{"compound": "Lu2Si2O7 (lutetium pyrosilicate)", "space_group": "P43212, tetragonal", "method": "HSE06 hybrid DFT", "high-frequency relative permittivity": 3.16, "refractive index": 1.78, "birefringence": 0.013, "reflectivity below the band gap": 0.078, "high-frequency polarizability α_∞ [Å³ per formula unit]": 12.8, "experiment": "Lu2Si2O7 (C2/m): refractive index 1.74 (Ce-doped)"}
{"compound": "K2InP2S7", "space_group": "C2/m, monoclinic", "method": "r2SCAN+rVV10", "NN P–S separation [Å]": 1.98, "NN In–S separation [Å]": 2.56, "NN K–S separation [Å]": 3.20}
{"compound": "CsAuF4 (cesium tetrafluoroaurate)", "space_group": "Immm, orthorhombic", "method": "r2SCAN meta-GGA", "high-frequency relative permittivity": 2.51, "ionic dielectric constant": 2.70, "refractive index": 1.58, "birefringence": 0.169, "reflectivity below the band gap": 0.051, "high-frequency polarizability α_∞ [Å³ per formula unit]": 9.05}
{"compound": "AlVO3", "space_group": "P21/m, monoclinic", "method": "r2SCAN+U shifted to the HSE06 gap", "refractive index (589 nm, nearly ⊥ ab plane)": 1.86, "index of refraction at 7° to the b-axis for a wavelength of 589 nm": 1.95, "RI at 589 nm (vibration direction 8° from a)": 1.95}
{"compound": "ZnTe/Zn0.75Mg0.25Te on ZnTe(001)", "method": "HSE06+SOC", "band offset CBM(Zn0.75Mg0.25Te) − CBM(ZnTe) [eV]": -0.00566, "band offset VBM(ZnTe) − VBM(Zn0.75Mg0.25Te) [eV]": 0.162, "calculated band gap of ZnTe [eV]": 1.99, "calculated band gap of Zn0.75Mg0.25Te [eV]": 2.14}
{"compound": "Hf2MoC3", "space_group": "P-3m1, trigonal", "system": "S_i defect", "method": "r2SCAN meta-GGA", "remark": "with one C atom pushed out of its site", "volume change on inserting one S atom [Å^3]": 25.4}
{"compound": "LaAuS", "space_group": "Pnma, orthorhombic", "method": "r2SCAN+rVV10", "magnetic moment per atom [μ_B/atom]": 0.00}
{"compound": "Ba2Pd2Pt", "space_group": "Immm, orthorhombic", "method": "r2SCAN meta-GGA", "barium electric field gradient (V_zz) [×10²¹ V/m²]": -7.80, "η_Q(Ba)": 0.55, "magnitude of e²qQ/h at the Ba site [MHz]": 44.5, "position of the highest-frequency peak in the barium NQR spectrum [MHz]": 23.4, "palladium electric field gradient (V_zz) [×10²¹ V/m²]": 14.1, "η_Q(Pd)": 0.37}
{"compound": "Zn3P2 (zinc phosphide)", "space_group": "Ia-3, cubic", "method": "r2SCAN meta-GGA", "volume [Å^3/atom]": 18.2, "experiment": "Zn3P2 (P42/nmc): volume 18.59 Å³/atom (diffraction)"}
{"compound": "VSn2S2Se4", "space_group": "C2/m, monoclinic", "system": "in the unit cell of TaSn2S2Se4", "method": "r2SCAN+rVV10", "magnetic moment per atom [μ_B/atom]": 0.13}
{"compound": "CoPt5Sb", "space_group": "P4/mmm, tetragonal", "method": "r2SCAN meta-GGA", "cobalt electric field gradient (V_zz) [×10²¹ V/m²]": 0.84, "η_Q(Co)": 0.24, "magnitude of e²qQ/h at the Co site [MHz]": 8.54, "position of the highest-frequency peak in the cobalt NQR spectrum [MHz]": 1.82, "antimony electric field gradient (V_zz) [×10²¹ V/m²]": -3.91, "η_Q(Sb)": 0.07}
{"compound": "La8CoRuRh2", "space_group": "P2/m", "method": "r2SCAN meta-GGA", "plasma frequency ω_p [eV]": 2.48, "rms electron group velocity at E_F [×10⁵ m/s]": 3.13, "resistivity–mean free path product (ρλ) [×10⁻¹⁶ Ω m²]": 26.6, "smallest principal plasma frequency [eV]": 2.15, "largest principal value of ω_p [eV]": 2.74, "product of resistivity and electron mean free path along the most favourable axis [×10⁻¹⁶ Ω m²]": 22.4}